Measured properties

| compound | unit cell volume, experimental |
|---|---|
| Co2TiGe (L2_1 Heusler, Fm-3m, Z = 4, 300 K) | 197 Å³, or 12.31 Å³ per atom |
| CeB6 (Pm-3m, 7 atoms per cell, diffraction) | 70.39 Å³, or 10.06 Å³ per atom |
| Hg3Te3SO12 (P-1, 38 atoms per cell, 291 K, diffraction) | 588.1 Å³, or 15.48 Å³ per atom |
| K2NaGaF6 (Fm-3m, Z = 4, 295 K, powder XRD) | 562.2 Å³, or 14.05 Å³ per atom |
| Ta4Fe4Si7 (Co4Zr4Ge7 type, I4/mmm, Z = 4) | 788.9 Å³, or 13.15 Å³ per atom |
| MnCu2Al (β', D0_3, Fm-3m, 16 atoms per cell) | 212.6 Å³, or 13.29 Å³ per atom |
| Nd4MnSe6O (P63mc, 24 atoms per cell, 153 K, X-ray diffraction) | 549.7 Å³, or 22.90 Å³ per atom |
| ZnAg2SnS4 (I-4, Z = 2, 295 K, joint neutron and X-ray powder Rietveld refinement) | 364.2 Å³, or 22.76 Å³ per atom |